MgZn3S4 [P-4m2] was studied in N12-SX, where its theoretical minimum direct band gap equals 3.779 eV. Experiment gives Zn0.75Mg0.25S (alloy, P63mc) a band gap of 3.95 eV (film, 300 K, optical transmission). Within LDA, K<sub>2</sub>ThSnS<sub>4</sub> [P2/m] (at the lattice parameters of Tl<sub>2</sub>ThSnS<sub>4</sub>) is found to have a theoretical minimum direct band gap of 1.572 eV. Pb<sub>6</sub>CdTe<sub>7</sub> [I4/mmm] was studied in HSE06, where its min. optical phonon freq. at Γ (imag. as negative) equals -54.84 cm^-1. Ag<sub>2</sub>HgGeTe<sub>4</sub> [I-42m] (under biaxial strain of +0.5% in the (100) plane) was studied in r²SCAN, where its min. optical phonon freq. at Γ (imag. as negative) equals 21.55 cm^-1. C<sub>28</sub>H<sub>40</sub>N<sub>2</sub> [P-1] was studied in HSE06, where its theoretical band gap E<sub>g</sub> equals 3.48 eV. Within HSE06, LaAgW2O8 [C2/m] is found to have a theoretical E<sub>g</sub> (direct) of 4.60 eV, a theoretical band gap in the presence of spin-orbit coupling of 4.42 eV and a theoretical smallest direct gap including spin–orbit coupling (SOC) of 4.54 eV. Within HSE06, Hg5SnSe4Te2 [Pmm2] (remark: doubtful: it includes the strain energy of another functional's geometry) is found to have an E<sub>f</sub> of 0.02 eV atom⁻¹. KMg6(P3O10)(P2O7)2 [P21/m] was studied in r²SCAN, where its volume per atom equals 11.1 Å³/atom. Within PBEsol, Mn<sub>3</sub>FeB<sub>4</sub> [Pc] is found to have a theoretical band gap E<sub>g</sub> of 0.00 eV. Y<sub>3</sub>Au<sub>3</sub>Sb<sub>4</sub> [I-43d] was studied in r²SCAN, where its volume per atom equals 24.3 Å³/atom. Measurements on it find a volume of 23.66 Å³/atom (diffraction). nickel sulphate (NiSO<sub>4</sub>) [Cmcm] was studied in r2SCAN+U, where its E<sub>f</sub> equals -1.52 eV atom⁻¹. Experiment gives it a formation enthalpy of -213 kcal/mol, or -1.539 eV/atom (298 K, dissociation pressure). TbZnPO [R-3m] was studied in r²SCAN, where its Tb 5d orbital occupancy per atom equals 1.5, its centroid of the occupied Tb 5d PDOS (E<sub>VBM</sub> = 0) equals -4.62 eV, its Zn 3d orbital occupancy per atom equals 10, its centroid of the occupied Zn 3d PDOS (E<sub>VBM</sub> = 0) equals -7.46 eV, its P 3p orbital occupancy per atom equals 4.6 and its centroid of the occupied P 3p PDOS (E<sub>VBM</sub> = 0) equals -3.01 eV. Within r²SCAN, Sc4AuZn3 [P4/mmm] is found to have a principal component of the electric field gradient at the scandium site of -0.93 ×10²¹ V/m², a scandium electric field gradient (EFG) asymmetry parameter of 0.80, a Sc quadrupolar coupling constant C<sub>Q</sub> (absolute value) of 4.94 MHz and a highest nuclear quadrupole resonance frequency of scandium of 0.987 MHz. Within r²SCAN, HfTaN<sub>2</sub> [Pbcm] is found to have a ρ of 14.53 g cm⁻³, an energy above the convex hull of competing phases of 102 meV atom⁻¹, an E<sub>coh</sub> per atom of 7.51 eV atom⁻¹ and a DOS(E<sub>F</sub>) of 0.28 per eV per atom. Within MACE-MPA-0 (machine-learned potential), TaNb2Cr4Mo [Pmmm] is found to have an incompressibility of 238 GPa. Within r²SCAN, the (001) surface of CuMg7O8 [P4/mmm] (ending in CuMgO2 over Mg2O2 and, on the other side, ending in Mg2O2 over Mg2O2 and Mg2O2) is found to have an avg. surface energy γ<sub>s</sub> of 1.00 J m-2 and a half the trace of the mean surface stress tensor (tensile positive) of 4.8 N/m. Within M06, ZnCd<sub>3</sub>Hg<sub>2</sub>Se<sub>4</sub>Te<sub>2</sub> [Cm] is found to have a theoretical band gap E<sub>g</sub> of 0.61 eV. CaRh<sub>6</sub>Ge<sub>3</sub>Si [P-6m2] was studied in r²SCAN, where its volume-normalized absorption cross section of a small nanosphere in water (400–700 nm) equals 15 μm²/μm³ and its volume-normalized absorption cross section of a small nanosphere in water (700–1350 nm) equals 4.6 μm²/μm³. Within r2SCAN+rVV10 with HSE06 band edges, the orthorhombic AgCuS(010)/cubic Ge(100) heterojunction is found to have a valence-band edge of AgCuS above that of Ge of -0.734 eV and a conduction-band edge of AgCuS above that of Ge of -0.276 eV. Within r2SCAN with HSE06 band edges, an O vacancy in silver(I) orthoborate (Ag<sub>3</sub>BO<sub>3</sub>) [R-3c] (remark: further charges may be stable) is found to have an ε(0/2+) − E<sub>v</sub> of 1.07 eV and an E<sub>c</sub> − ε(0/2+) of 1.14 eV. Zr<sub>2</sub>Ru<sub>5</sub>AlB<sub>2</sub> [P4/mbm] was studied in r²SCAN, where its R(450 nm) equals 49 %, its R(550 nm) equals 46 %, its R(633 nm) equals 46 % and its R(650 nm) equals 45 %. Cs2Sc2UTe6 [C2/m] was studied in r2SCAN+rVV10, where its conduction-band effective mass along a equals 3.8 m₀ and its electron mass parallel to the b-axis equals 6.0 m₀. CoNiCu<sub>4</sub>Al<sub>4</sub> [Cm] (ε_[001] = -0.5%, uniaxial) was studied in r²SCAN, where its a-axis length equals 11.58 angstrom, its unit cell dimension b equals 4.012 angstrom, its c lattice constant equals 6.635 angstrom, its ρ equals 6.166 g cm⁻³, its avg. NN distance r<sub>NN</sub> equals 2.399 angstrom and its shortest Co nearest-neighbour distance equals 2.403 angstrom. Within PBEsol, MoGeSi [P4/mmm] (remark: without LO-TO splitting) is found to have a top zone-centre optical mode of 414 cm^-1.